Simulation summary

* indium titanium oxide (InTiO) in P-1: DFT (r2SCAN) crystal density 6.56 g/cm^3, energy of cohesion 5.12 eV/atom, density of states at the Fermi level 0.22 per eV per atom
* barium silver indium germanide (Ba2Ag3In4Ge) in P-4m2: DFT (r2SCAN) real permittivity ε′ at 633 nm -8.5, ε2 at 633 nm 14
* Sc3Sb2S (11-20) surface in P-3m1, 5.9 Å thick film: hybrid DFT (HSE06) work function φ 3.92 eV
* barium strontium ruthenium oxide (Ba3SrRu2O9) in P-3m1: DFT (r2SCAN) effective mass of holes in the a–b plane 3.0 m_e, m*h,∥c 6.1 m_e
* potassium silver copper telluride (K2AgCuTe2) in P-6m2: DFT (r2SCAN) (remark: without LO-TO splitting) top zone-centre optical mode 170 cm⁻¹
* Lu5Zr3Co16 intermetallic in P-4m2, (102)-oriented surface: DFT (r2SCAN) surface energy γ 2.02 J m-2
* SrAsS3 in P1: r²SCAN+rVV10 electron effective mass m* 1.10 m_e
* lithium gallium oxide (LiGaO2) in R-3m, temperature: 300: Boltzmann equation in PET-MAD, on a structure that the potential relaxed and DFT didn't MLIP-BTE fraction of phonon thermal conductivity arising from intermode tunneling at 300 K 4.25 %, relative contribution of four-phonon processes to the scattering of heat-carrying modes at 300 K, from the Boltzmann transport equation with a machine-learned potential 9.2 %, phonon mean-free-path at a normalised accumulated thermal conductivity of 0.5 at 300 K (Peierls–Boltzmann equation, ML interatomic potential) 15.4 nm, a-axis lattice thermal conductivity at 300 K (BTE, machine-learned potential) 12.08 W/m·K, κph,b (300 K, MLIP + BTE) 12.08 W/m·K, c-axis lattice thermal conductivity at 300 K from the Boltzmann transport equation with a machine-learned potential 5.66 W/m·K [experiment: LiGaO2 (Pna21): thermal conductivity = 17 W/(m K) (single crystal, 295 K, 3-omega)]
* Sr8P5Te in I-4: r²SCAN+rVV10 interband contribution to ε2 at 0.5 eV 11, interband contribution to ε2 at 0.75 eV 6.3, interband contribution to ε2 at 1 eV 1.6, interband contribution to ε2 at 1.25 eV 0.49, interband contribution to ε2 at 1.5 eV 0.27, interband contribution to ε2 at 2 eV 0.06
* Li4In2Al2Se3S5 in P1: DFT (r2SCAN) electron effective mass m* 0.36 m_e
* LuMgNO in P4/mmm: DFT (PBEsol) mh* (harmonic average over directions) 0.234 m_e, Hill-averaged shear modulus GH 130.1 GPa, modulus of elasticity (Hill average) 309.8 GPa, elastic stiffness coefficient c11 326.1 GPa, elastic stiffness coefficient c12 64.69 GPa
* Ni2Cu3Ga intermetallic in Cmcm: DFT (r2SCAN) interband contribution to ε2 at 3 eV 10, interband contribution to ε2 at 5 eV 8.4
* lutetium rhodium germanide (LuRhGe) in Pnma: DFT (r2SCAN) density of states at the Fermi level 0.34 per eV per atom
* calcium aluminum tin germanide (Ca2Al4SnGe) in Cmmm: PET-OMAD-S (machine-learned potential) cell volume per atom 20.2 Å³ per atom
* tantalum carbide (TaC2) in P6/mmm: MS1 E_f 1.53 eV/atom
* SrFe3(CO3)4 in R3: r²SCAN+U ΘCW -8.2 K
* HfMnAu6 intermetallic in C2/m, under uniaxial strain of +3.6% in the [010] direction: OFR2 density of electronic states g(E) within roughly 0.2 eV on either side of the Fermi level 0.399 states/eV per atom, spin polarization near the Fermi level -9.70 %, maximum atom-resolved spin moment 4.111 μB
* actinium cobalt silicide (Ac2CoSi) in R3m: optB86b-vdW cell volume per atom 28.7 Å³ per atom
* C15H12N4O4S in P-1: r²SCAN+rVV10 shifted to the HSE06 gap refractive index n at 22° from [100] (λ = 589 nm) 1.68, index of refraction at 40° to the b-axis for a wavelength of 589 nm 2.00, RI at 589 nm (43° from the c axis) 2.33
* YThN2 in P4/mmm: Ziman's formula (on r²SCAN's electron-phonon coupling, with PBEsol's spin-orbit correction) (1/ρ)(dρ/dT) of the phonon-limited resistivity at 300 K in r2SCAN with any SOC correction 0.435 % per K
* protactinium plutonium molybdenum oxide (PaPuMoO6) in P-31c: r²SCAN shifted to the HSE06 gap theoretical blueshift of the absorption onset from the bandgap 0.10 eV, E_onset (direct absorption, α = 10/μm) 1.09 eV, coefficient of direct absorption for 589 nm light 34 per μm, ideal PCE at 0.5 μm absorber thickness (direct transitions only) 27.3 %
* Cu3(AsO4)2 in P-1, calculated at 300 K: DFT (r2SCAN) phononic part of the thermal conductivity 6.9 W/m·K, κ_lat without phonon-isotope scattering 6.9 W/m·K, κ_lat (grain size 100 nm) 4.7 W/m·K, lattice component of thermal diffusivity 2.7 mm²/s, isochoric volumetric heat capacity 2.58 MJ/(m³ K), heat-capacity-weighted anharmonic phonon linewidth as a percentage of frequency 1.9
* VPd2Au intermetallic in P4/mmm: DFT (LDA) density of electronic states g(E) within roughly 0.2 eV on either side of the Fermi level 0.872 states/eV per atom, average vF 4.175 10⁵ m/s
* actinium copper oxide (Ac2CuO4) in I4/mmm: DFT (r2SCAN) effective mass of holes in the a–b plane 1.2 m_e, m*h,∥c 2.5 m_e